When InAuCuSn in P3m1 is calculated with PET-MAD-S 1.6 (machine-learned potential), the frequency of the lowest Γ-point optical mode (negative values denote imaginary frequencies) is 76.75 cm^-1.
When Mo2AsP in P-6m2 is calculated with r²SCAN, the formation energy per atom is -0.49 eV atom⁻¹.
When LaUIr2 in R-3m is calculated with PBE, the V/N is 23.6 Å^3/atom.
When BiCaO3 in #62 is calculated with r²SCAN, the D_calc is 6.85 g/cm3, the E_compound − E_competing phases is 51 meV per atom, the cohesion energy is 4.54 eV atom⁻¹ and the D(EF) is 0.22 per eV per atom.
We ran r²SCAN on Ga3Na2N3 in #156 and found that its spectral width of the transparent region above the lowest plasmon frequency is 0.00 eV, its width of the photon-energy range with indefinite permittivity is 0.56 eV, its chroma is 35, its CIE 1976 lightness (L*) is 61, its a* (redness/greenness) is -8 and its color coordinate b* is 34.
We ran r2SCAN+D4, averaged at 300 K on ZrPI in #59 and found that its direction-averaged hole mass is 0.19 m0.
We ran PBE on KIrO3 in Cmcm and found that its D_calc is 6.92 g/cm3, its E_compound − E_competing phases is 32 meV per atom, its cohesion energy is 4.59 eV atom⁻¹ and its D(EF) is 0.51 per eV per atom. Experiment gives KIrO3 (KSbO3 type, Pn-3) a density of 6.5 g/cm³.
We ran r²SCAN on MnLa2SiN4 in #82 and found that its D_calc is 6.17 g/cm3 and its cohesion energy is 5.53 eV atom⁻¹.
When CoO (cobalt(II) oxide) in #223 is calculated with r2SCAN+U, the formation energy per atom is -1.13 eV atom⁻¹. As measured, CoO (Fm-3m) has a formation enthalpy of -237.9 kJ/mol.
When Ir8HfSc in #38 is calculated with PBEsol, fully quasi-harmonic, the mean linear thermal expansion coefficient at 300 K (full QHA, PBEsol) is 7.1 ppm/K.
When perovskite-type InSc3B is calculated with r²SCAN (remark: without LO-TO splitting), the ω_max(Γ) is 460 cm^-1.
When PdTl2KCl5 in #123 (double counting: following, kelvin: 600) is calculated with PBEsol+DMFT at 600 K, paramagnetic, the DMFT bandgap Eg in the PM phase is 0.0 eV, the DMFT quasiparticle mass enhancement m*/mb is 1.7, the Sommerfeld constant per formula unit calculated within DMFT is 6.3 mJ/(mol K²), the largest dynamically screened local magnetic moment along a single axis in the paramagnetic phase (DMFT) is 0.4 μ_B and the largest instantaneous local magnetic moment along one axis from DMFT is 1.07 μ_B.